crystal  symmetry  system  experimental value  functional  result
Cs2Rb2CdP2  R-3m  -  -  r2SCAN+rVV10  mh* (ab plane) 1.9 m₀; c-axis hole effective mass 1.2 m₀
body-centered cubic lead  -  under uniaxial strain of +1% in the [001] direction  unstrained Pb (Fm-3m): volume = 30.32 Å³/atom (diffraction)  PET-MAD-S 1.6 (machine-learned potential)  average volume per atom 31 Å^3/atom
SrCu2AlSe4  I-42m  -  -  r2SCAN  spectral extent of optical hyperbolicity 0.00 eV; average imaginary part of the interband relative permittivity (800–2500 nm) 4.7
Y2TiAl  P3  -  -  r2SCAN  density ρ 4.32 g/cm3; decomposition energy ΔEd (compound minus competing phases) 121 meV per atom; cohesive energy 4.27 eV/atom; density of states at the Fermi level 0.91 per eV per atom